Calculated properties

- β-Ga2O3/β-Al0.5In0.5GaO3 on β-Al0.5In0.5GaO3(010): a dielectric-dependent hybrid + SOC conduction-band edge of the second layer above that of the first layer 0.020 eV, calculated band gap of the first layer 4.796 eV, calculated band gap of the second layer 4.685 eV
- C9H7N3 (P-1): rVV10 volume per atom 10.2 Å^3/atom; vs experimental value: volume 10.68 Å³/atom (100 K, diffraction)
- quadruple perovskite CaCu3Mn4O12: r2SCAN+U energy above the hull (EAH) 1 meV atom⁻¹, D_calc 5.72 g/cm^3
- K3As2Te4 (C2/c): r2SCAN+rVV10 density of states at the Fermi level 0.36 per eV per atom
- Th2Ni2InBi (I-42d): r2SCAN meta-GGA shear modulus of elasticity 47 GPa, Young's modulus 121 GPa
- Ag3PdF8 (R-3m): HSE06 hybrid DFT max. abs. magnetic moment per Ag atom (within atomic spheres) 0.23 μB, max. abs. magnetic moment per F atom (within atomic spheres) 0.13 μB
- NiRuIr2 (Pmmm): r2SCAN meta-GGA unsigned on-site spin magnetic moment (Ni, w/ SOC) 0.00 μB
- NiCu2Sn2 (P-6m2): PET-OMat-S (machine-learned potential) ΔHf -0.11 eV atom⁻¹
- Mg5Al(OH)13·4H2O (P1): r2SCAN+rVV10 DOS effective mass m*_DOS (holes) 6.0 m₀, VB effective density of states at 300 K 3.7e+20 cm^-3, energy separation ΔE to the next valence band 0.07 eV
- Mg8ZnN6 (P63/mcm), CB electrons: HSE06 + SOC Seebeck coefficient at 900 K and a carrier concentration of 1e+18 cm⁻³ -434 uV/K, Seebeck coefficient at 900 K and a carrier concentration of 1e+19 cm⁻³ -242 uV/K, Seebeck coefficient at 900 K and a carrier concentration of 1e+20 cm⁻³ -89 uV/K
- Pt2Si (I4/mmm), (213) face: DFT (PBEsol) E_surf 1.65 J m⁻²
- CsKPaF6 (P-31c): r2SCAN meta-GGA unsigned on-site spin magnetic moment (Pa, w/ SOC) 0.74 μB, spin contribution to the total magnetic moment with SOC 0.95 μB per formula unit
- Fe2O(SO4)2 (C2/m): r2SCAN+U calculated band gap Eg 2.80 eV
- potassium red bronze (KMo3O9), r²SCAN-relaxed geometry: G₀W₀@r2SCAN calculated band gap Eg 1.35 eV
- PrGd7Ga8O24 (Cm), (20-1) surface: r2SCAN meta-GGA E_surf 1.52 J m⁻²
- K3InPa2Te6 (C2/m): r2SCAN+rVV10 energy above the hull (EAH) 42 meV atom⁻¹, E_coh 3.93 eV atom⁻¹, D_calc 5.43 g/cm^3, DFT+SOC formation energy -1.075 eV atom⁻¹